| crystal | space group | system | functional | remark | result | lab value |
|---|---|---|---|---|---|---|
| orthorhombic ZnScAlS4 | Imma | - | r²SCAN | - | C44 55.6 GPa; C55 49.7 GPa; C66 25.9 GPa | - |
| monoclinic YMg3Pd | P2_1/m | - | r²SCAN | - | atomic volume 22.3 Å³/atom | - |
| monoclinic Ag3TeS3 | P2_1/m | - | HSE06 | - | computed band gap 0.00 eV | - |
| triclinic CsHgAsO4 | P-1 | - | r²SCAN | - | effective mass of electrons at an angle of 10° to the crystallographic a axis 0.45 mₑ; me* at 3° from b 0.64 mₑ; me* at 8° from the ab-plane normal 0.84 mₑ | - |
| tetragonal BaCa4Co2N4 | P4/ncc | - | r²SCAN | - | convex hull distance ΔE_hull 0.0 meV/atom; cohesive energy of the solid 4.36 eV per atom; volumetric mass density 3.74 g/cm^3 | - |
| hexagonal Y3Mg3Cu2Au | P-62m | - | r²SCAN | - | bulk elastic modulus 67 GPa | - |
| AgIn3 | R-3m | - | r²SCAN | - | partial DOS of Ag 4d states at EF per eV and Ag atom 0.050; partial DOS of In 5s states at EF per eV and In atom 0.12; partial DOS of In 5p states at EF per eV and In atom 0.29 | - |
| Mg2CdO3 | P-3m1 | interstitial Mg | r²SCAN with HSE06 band edges | further charges may be stable | transition level ε(2+/1+) measured from the VBM 2.80 eV; transition level ε(2+/1+) measured down from the CBM 0.85 eV; transition level ε(1+/0) measured from the VBM 3.22 eV; transition level ε(1+/0) measured down from the CBM 0.43 eV | - |
| cubic BN | F-43m | O_N-Be_B | r²SCAN | - | E(d = 2.99 Å) − E(nearest pair) for q = 0 (lowest found) 0.83 eV | - |
| tetragonal Lu4FeMg3 | P4/mmm | on the lattice of Lu4FeZn3 | GAM | - | electronic density of states near the Fermi level (within about 0.2 eV) 0.872 states/eV per atom | - |
| cubic Sr2MnNbO6 | Fm-3m | started as Fm-3m | LDA | - | computed band gap 0.00 eV | - |
| orthorhombic CuAlSeS | I2_12_12_1 | Al_Cu center, in the growth that favours it most | r²SCAN with HSE06 band edges | further charges may be stable | defect formation energy at the valence band maximum (q = +2) -0.87 eV; defect formation energy at the valence band maximum (q = 0) 2.62 eV; defect formation energy at the valence band maximum (q = -1) 5.14 eV; defect formation energy at the valence band maximum (q = -2) 7.80 eV | - |
| Ti2Si5 | Fddd | - | r²SCAN | - | atomic volume 14.0 Å³/atom | - |
| rhombohedral PtNi3 | R-3m | - | GGA-PBEsol | - | atomic volume 11.9 Å³/atom | - |
| triclinic BiTaO4(001) | P-1 | outermost layer O, subsurface Bi, O, O, Ta and O | r²SCAN | - | γ_surf 0.92 J m⁻² | - |
| zircon-type HfSiO4 | - | B_O center | DD-RSH-CAM | further charges may be stable | ZPL position for hole capture by a center of charge 0 5.65 eV; relaxation energy for hole capture in charge state 0 2.50 eV; average phonon energy ⟨ħω⟩ for hole trapping at a defect of charge 0 45 meV; lower bound on the HR factor for hole capture at charge 0 56.0; classical hole capture barrier from the configuration coordinate diagram (initial charge 0) 0.99 eV; emission maximum assuming radiative hole capture by a center of charge 0 3.14 eV | - |
| monoclinic PdVSe4 | C2/m | - | HSE06 | - | computed band gap 0.00 eV | - |
| austenite Mn2NiGa | - | - | r²SCAN | - | lowest ω_opt(Γ) (< 0 if imaginary) 150.7 cm^-1 | - |
| Heusler Ni2NbSn | - | - | PBEsol+DMFT at 600 K with a fixed double counting | - | magnetic-ion PDOS normalized to the total DOS at the poorer DMFT gap edge (0 when the gap is absent or determined by a wide band) 0.00 % | - |
| tetragonal Cs2HfBr5I | I4mm | - | TASK | - | directional harmonic mean hole mass ⟨1/mh*⟩⁻¹ 0.979 mₑ | - |
| monoclinic Ba5PN5 | C2/m | - | r²SCAN | - | ⟨q_Bader⟩(Ba) 1.27 e; ⟨q_Bader⟩(P) 3.40 e; ⟨q_Bader⟩(N) -1.95 e | - |
| cubic CaSc2Se4 | Fd-3m | - | r²SCAN with spin–orbit coupling | - | split-off energy Δso 0.39 eV; valence-band spin-splitting energy 0.00 meV; k-linear spin-splitting coefficient of the valence band 0.00 eV Å; conduction-band spin splitting 0.00 meV; spin-splitting parameter α of the conduction band 0.00 eV Å | - |
| Ba4Si23 | Pm-3n | - | r²SCAN | - | real part of the relative permittivity at 633 nm 6.4; dielectric loss factor ε″ at 633 nm wavelength 5.7 | - |
| monoclinic Cd2Hg2SSe2Te | C2 | - | Stillinger-Weber (force field) | - | atomic volume 28.5 Å³/atom | - |
| monoclinic Eu2Cr2O7 | C2/m | - | r²SCAN+U | - | avg. Bader vol. (Eu) 17.2 Å^3; avg. Bader vol. (Cr) 8.0 Å^3; avg. Bader vol. (O) 16.6 Å^3 | - |
| Ba2Bi2O2Te3 | C2/m | on the lattice of Ba2Bi2O2Se3 | GGA-PBEsol | - | computed direct band gap 1.171 eV | - |
| cubic ScPd | Pm-3m | - | revPBE+D3 | - | formation energy -0.91 eV per atom | formation enthalpy -178.6 kJ/mol (powder, direct synthesis calorimetry) |
| orthorhombic La7Ir2Sn2 | Imm2 | - | r²SCAN | - | La 5d orbital occupancy per atom 2.1; lanthanum 5d band centre (filled states only, Fermi level at zero) -1.83 eV; La 4f orbital occupancy per atom 0.2; lanthanum 4f band centre (filled states only, Fermi level at zero) -1.69 eV; Ir 5d orbital occupancy per atom 8.0; iridium 5d band centre (filled states only, Fermi level at zero) -2.68 eV | - |
| ottemannite Sn2S3 | - | - | r²SCAN+rVV10 | - | mh* (∥ a) 0.53 mₑ; hole eff. mass (b direction) 0.97 mₑ; effective hole mass along the crystallographic c axis 2.1 mₑ | - |
| CoSiO3 | Pbca | - | r²SCAN+U shifted to the HSE06 gap | - | direct absorption onset at α = 1 μm⁻¹ 4.29 eV; computed E_onset − Eg 0.01 eV; direct absorption onset at α = 10 μm⁻¹ 6.37 eV; absorption coefficient at 589 nm from direct transitions 0.00 per μm; limiting efficiency of a 0.5-micrometre-thick solar cell based on the direct absorption spectrum 0.0 % | - |
| trigonal Co2AlSi2 | P-3m1 | +0.75% biaxial strain in the (10-10) plane | r²SCAN+rVV10 | - | computed band gap 0.00 eV | - |
| wurtzite-derived ZnTiN2(010) | - | outermost layer ZnTiN2, subsurface ZnTiN2, pattern: 2 of 2 that end so, from the bulk band edges | r²SCAN | - | E_vac − E_CBM 2.10 eV | - |